Simulation summary

Within r2SCAN, monoclinic Sc₂SrF₈ (C2/m) (at a temperature of 300 K) is found to have a lattice contribution to the thermal conductivity parallel to a of 3.4 W/m·K, a κ_L along b of 2.7 W/m·K and a c-axis lattice thermal conductivity of 3.4 W/m·K.
Within r2SCAN+rVV10, the (010) surface of monoclinic TiCuAgTe₃ (C2/m) (top layer TiCuAgTe3, then TiCuAgTe3) is found to have an outward displacement of the outermost Ag atoms relative to the slab centre of -0.28 Å, an outward displacement of the outermost Cu atoms relative to the slab centre of -0.39 Å and an outward displacement of the outermost Ti atoms relative to the slab centre of -0.60 Å.
monoclinic Al₃BNP₃ (Cm) ((010) plane strained biaxially by +2%) was studied in r2SCAN, where its atomic volume equals 16.1 Å³/atom.
Sr3Ag2Sn4 (C2/m) was studied in r2SCAN, where its interband contribution to ε_2 at 0.5 eV equals 18, its interband contribution to ε_2 at 0.75 eV equals 23, its interband contribution to ε_2 at 1 eV equals 14, its interband contribution to ε_2 at 1.25 eV equals 12, its interband contribution to ε_2 at 1.5 eV equals 15 and its interband contribution to ε_2 at 2 eV equals 15.
Within r2SCAN, trigonal IrMgBaO₆ (P312) is found to have an absolute value of the nuclear quadrupole coupling constant of magnesium of 1.21 MHz, a Mg NQR frequency ν_NQR (highest line) of 0.357 MHz, a principal component of the electric field gradient at the oxygen site of -9.00 ×10²¹ V/m², a η_Q(O) of 0.88, an absolute value of the nuclear quadrupole coupling constant of oxygen of 5.57 MHz and an O NQR frequency ν_NQR (highest line) of 1.50 MHz.
Within OFR2, tetragonal Ni₂CoFe (P4/mmm) is found to have an E_form of -0.07 eV/atom.
a C15 PrMg₂(111)/hexagonal PtSn(10-10) junction was studied in r2SCAN+rVV10, where its ideal work of separation equals 2.47 J m-2, its minimum atom–atom distance between film and substrate equals 2.74 Å and its ΔΦ (PrMg₂ relative to PtSn) equals -1.27 eV.
Within HSE06, an As-on-Al antisite defect in cubic Al₃InAs₄ (P-43m) is found to have an emission linewidth at 300 K for electron capture by the +1 charge state of 0.22 eV.
tetragonal Al₃MgSr₂Ge₄ (P-4m2) was studied in r2SCAN, where its E_form equals -0.39 eV/atom.
NaBaOH (P4/nmm) was studied in HSE06 (remark: doubtful: it includes the strain energy of another functional's geometry), where its E_form equals -1.36 eV/atom.
Within PBEsol, stannite ZnAg₂GeS₄ is found to have a softest optical mode frequency at q = 0 (negative if unstable) of 48.80 cm⁻¹.
Within HSE06, hexagonal PdNdAs (P6₃/mmc) is found to have an intrinsic Seebeck coefficient along the a axis at 300 K of -4 μV K⁻¹, an intrinsic Seebeck coefficient along the a axis at 600 K of 1 μV K⁻¹, an intrinsic Seebeck coefficient along the a axis at 900 K of 7 μV K⁻¹, an intrinsic Seebeck coefficient along the c axis at 300 K of -59 μV K⁻¹, an intrinsic Seebeck coefficient along the c axis at 600 K of -97 μV K⁻¹ and an intrinsic Seebeck coefficient along the c axis at 900 K of -115 μV K⁻¹.
HfP2Se6 (Fdd2) was studied in r2SCAN+rVV10, where its computed band gap equals 2.01 eV.
Within r2SCAN, cubic PuBaCs₂O₆ (Fm-3m) is found to have an energy separation between the two highest valence bands of 0.00 eV.
Within r2SCAN, orthorhombic Zn₂AsO₅H (Pnnm) is found to have an average net Bader charge per Zn atom of 1.42 e, an average net Bader charge per H atom of 0.59 e, an average net Bader charge per As atom of 2.83 e and an average net Bader charge per O atom of -1.25 e.
Within r2SCAN+rVV10, monoclinic LaSbAs₂ (Cm) is found to have an interband contribution to ε_2 at 0.5 eV of 13, an interband contribution to ε_2 at 0.75 eV of 13, an interband contribution to ε_2 at 1 eV of 17, an interband contribution to ε_2 at 1.25 eV of 24, an interband contribution to ε_2 at 1.5 eV of 21 and an interband contribution to ε_2 at 2 eV of 19.
Within PBEsol, coesite (SiO2) (C2/c) (+2.4% biaxial strain in the (100) plane, other dimensions held) (remark: without LO-TO splitting) is found to have an ω_max(Γ) of 1137 cm⁻¹. Experimentally, unstrained SiO2 (P42/mnm) has a highest zone-centre phonon of 966.2 cm⁻¹ (Raman).
Mn5CrO12 (C2/m) was studied in r2SCAN+U+rVV10, where its Curie point T_c equals 121 K, its mean-field ordering temperature equals 242 K, its paramagnetic Curie temperature θ_p equals 185 K, its spin-wave bandwidth equals 87 meV, its stiffness constant D in the magnon dispersion E = Dq² equals 36 meV Å² and its exchange stiffness constant equals 1.3 pJ/m.
monoclinic Zn₂PtMg₈ (C2/m) was studied in r2SCAN, where its Pt 5d contribution to N(E_F) in states per eV per Pt atom equals 0.097 and its Zn 3d contribution to N(E_F) in states per eV per Zn atom equals 0.003.
Within r2SCAN, orthorhombic Pb₄Pt (Ccce) is found to have a shear modulus of 15 GPa and a Young's modulus (Y) of 42 GPa.
The (110) surface of Pd8Ge (I4/mmm) was studied in RPBE, where its surface energy per unit area equals 1.08 J m-2.
triclinic C₈H₁₅N₃O₂S (P-1) was studied in r2SCAN+rVV10, where its Bader volume averaged over C sites equals 8.2 Å3, its Bader volume averaged over H sites equals 5.4 Å3, its Bader volume averaged over O sites equals 16.2 Å3, its Bader volume averaged over N sites equals 12.8 Å3 and its Bader volume averaged over S sites equals 30.6 Å3.
Al6(BO3)5F3 (P63/m) was studied in r2SCAN, where its shear modulus equals 105 GPa, its Young's modulus (Y) equals 260 GPa, its Poisson ratio (ν) equals 0.23, its D_calc equals 3.29 g/cm³, its bulk modulus under hydrostatic loading equals 164 GPa and its A^U equals 0.18. In the lab, Al6(BO3)5F3 (P63/m) shows a density of 3.28 g/cm³ (jeremejevite, calculated from X-ray cell).
Within r2SCAN, monoclinic Al₁₃Ru₄ (C2/m) is found to have a Bader volume averaged over Ru sites of 37.4 Å3 and a Bader volume averaged over Al sites of 8.6 Å3.